First-principles data

Q: What does PBEsol+SOC give for LaAlGeN2O2 (space group P3m1, no. 156)?
A: The calculated bandgap is 0.82 eV.

Task: estimate the r2SCAN result for MoCr2Si (space group P42/mmc, no. 131) (remark: With all its spins parallel, the crystal lies 73 meV per spin above this order in r2SCAN, which is far less than in the model. So its spins don't follow the model, and none of these values can be relied on).
Answer: Θ_CW -2180 K

Task: estimate the r2SCAN result for Mo2AlGe3 (space group C2, no. 5).
Answer: ΔH_f -0.14 eV per atom

Task: estimate the r2SCAN+U result for Cs3FeI5F (space group Pc).
Answer: maximum magnetic moment on an individual atom 3.62 μ_B, net magnetization 0.00 T and energy by which FM order is favored over the best competing order -7.7 meV per magnetic atom

Task: estimate the r2SCAN result for ScTaRuRh (space group F-43m, no. 216).
Answer: imaginary part of the dielectric constant due to interband transitions at 3 eV 17 and imaginary part of the dielectric constant due to interband transitions at 5 eV 15

Q: What does PBEsol give for Ga substituting for Pb in PbSi3 (space group P-4m2) (1 in 8)?
A: The DOS within ~0.4 eV of E_F is 0.204 states/eV per atom.

Task: estimate the r2SCAN result for Sc5GeO5 (space group C2/m).
Answer: hyperbolic bandwidth 0.41 eV and average interband ε₂ between 800 and 2500 nm 3.0

Q: What does r2SCAN give for MnNi5Al4 (space group P4/mmm, no. 123)?
A: The hyperbolic bandwidth is 0.00 eV and the average interband ε₂ between 800 and 2500 nm is 19.

Q: What does MS-B86bl give for CuZrP2 (space group P4/nmm)?
A: The DOS within ~0.2 eV of E_F is 0.320 states/eV per atom.

Q: What does r2SCAN give for Zr4Rh (space group I4/m, no. 87)?
A: The imaginary part of the dielectric constant due to interband transitions at 0.5 eV is 72, the imaginary part of the dielectric constant due to interband transitions at 0.75 eV is 64, the imaginary part of the dielectric constant due to interband transitions at 1 eV is 43, the imaginary part of the dielectric constant due to interband transitions at 1.25 eV is 37, the imaginary part of the dielectric constant due to interband transitions at 1.5 eV is 31 and the imaginary part of the dielectric constant due to interband transitions at 2 eV is 21.

Q: What does HSE06 give for Nb9Fe2Ru (space group C2/m, no. 12) (-1% equibiaxial strain in (001))?
A: The DOS within ~0.4 eV of E_F is 0.465 states/eV per atom, the strain energy E_s is 3.651 meV per atom and the average in-plane stress (tensile positive) is -3.656 GPa.

Task: estimate the r2SCAN result for Sr4AgGa3 (space group Pmm2, no. 25).
Answer: unscreened Drude plasma energy 2.78 eV, smallest principal Drude plasma energy ħω_p 1.47 eV, first (lowest) plasmon energy 10.19 eV, LSPR quality factor −ε′/ε″ (λ = 633 nm) 0.33, fraction of incident sunlight absorbed by an opaque specimen 45 % and T_vis of a 10 nm film 42 %

Q: What does HSE06 give for CaCuN (space group P42/mmc, no. 131)?
A: The calculated smallest direct band-gap energy E_g,dir is 1.42 eV.

Q: What does r2SCAN give for Sr3Al3Si2 (space group Cmcm, no. 63) (remark: metallic, and in good metals electrons carry most of the heat)?
A: The Pugh ratio (K/G) is 1.37, the longitudinal speed of sound is 5.48 km s⁻¹, the v_t is 3.33 km s⁻¹, the mean sound speed is 3.68 km s⁻¹, the Debye temp. is 366 K and the minimum phonon thermal conductivity is 0.75 W/m-K.

Q: What does TM give for IrPt (space group P4/nmm, no. 129)?
A: The DOS within ~0.2 eV of E_F is 1.119 states/eV per atom and the Fermi velocity averaged over the Fermi surface is 4.502 10⁵ m/s.

Q: What does HSE06 give for Sr3YTi2O9 (space group P-3m1, no. 164)?
A: The calculated spin-resolved band gap (one channel) is 4.60 eV.

Q: What does r2SCAN with HSE06 band edges give for interstitial H (H_i) in Sr3SbBO3 (space group P63/mmc, no. 194)?
A: The acceptor level (0/1-) above E_v is 1.46 eV and the acceptor level (0/1-) below E_c is 1.47 eV.

Task: estimate the r2SCAN result for VNiPt2 (space group Pmmn).
Answer: average volume per atom 13.4 Å^3/atom

Q: What does HSE06 + SOC give for a Hg0.5Zn0.5S0.0625Se0.9375/GaPSb (Sb fraction 0.625) heterostructure (substrate: In0.875Al0.125P(110)) (remark: this method failed a lab check: barrier for electrons)?
A: The conduction band offset ΔE_c (positive if lower in Hg0.5Zn0.5S0.0625Se0.9375) is 0.980 eV.

Q: What does PBEsol give for CaCo2As2 (space group I4/mmm, no. 139)?
A: The ΔH_f is -0.65 eV per atom.

Task: estimate the PET-OMat-S (machine-learned potential) result for Cd3FeCu2O6 (space group C2/m, no. 12).
Answer: average volume per atom 12.2 Å^3/atom

Task: estimate the r2SCAN result for the neutral Sr vacancy (VSr) in scheelite strontium tungstate (space group I41/a, no. 88) (Sr-rich conditions).
Answer: total magnetic moment change ΔM 0.0 μ_B

Task: estimate the r2SCAN result for stannite Cu2ZnGeTe4 (-3% axial strain in the [110] direction).
Answer: minimum optical phonon frequency ω_min at the Γ point (imaginary modes negative) 54.47 1/cm

Task: estimate the r2SCAN result for BaPd2Zn (space group Pmmn, no. 59).
Answer: shortest Pd–Zn bond length 2.59 Å and shortest Ba–Pd bond length 3.24 Å

Q: What does r2SCAN with HSE06 band edges give for interstitial H (H_i) in BaCu2O2 (space group I41/amd, no. 141) (under the most favorable growth conditions for the defect)?
A: The defect formation energy at the valence band maximum (q = +1) is 0.47 eV, the defect formation energy at the valence band maximum (q = 0) is 2.20 eV and the defect formation energy at the valence band maximum (q = -1) is 4.13 eV.

Task: estimate the r2SCAN result for Zr6CoSn2 (space group P-62m, no. 189).
Answer: shear modulus G 59.7 GPa, Young's modulus 153 GPa, lateral contraction ratio ν 0.28, ρ 7.27 g/cm³, K 116 GPa and universal anisotropy index A^U 0.33

Q: What does r2SCAN+rVV10 give for GaSe(0001) [P63/mmc] on top of InSbS3(001)?
A: The ideal work of separation (W_sep) is 0.20 J/m^2, the shortest interatomic distance across the interface is 3.37 Å and the interface dipole Δ is -0.08 eV.

Task: estimate the r2SCAN result for Co6NiP4 (space group P-6m2, no. 187).
Answer: average volume per atom 10.7 Å^3/atom

Q: What does r2SCAN give for SrRhCuGe2 (space group I-4m2, no. 119)?
A: The average volume per atom is 18.9 Å^3/atom.

Q: What does PBEsol give for Hf2PdAs4 (space group P-4m2, no. 115) (applied [110]–[001] shear of +1.5%)?
A: The calculated bandgap is 0.00 eV.

Experimentally, PdSe2 (Pbca) has a volume of 21.20 Å³/atom (diffraction).
Task: estimate the r2SCAN result for orthorhombic palladium diselenide.
Answer: average volume per atom 23.1 Å^3/atom

Q: What does r2SCAN give for F on O's site next to Ga on Hf's site in HfZrO4 (space group Pc) (an ordered alloy)?
A: The binding energy of the complex (energy cost of separating the pair) for (F_O-Ga_Hf)^{1+} formed from F_O^{1+} + Ga_Hf^{0} is 0.27 eV and the binding energy of the complex (energy cost of separating the pair) for (F_O-Ga_Hf)^{0} formed from F_O^{1+} + Ga_Hf^{1-} is 0.45 eV.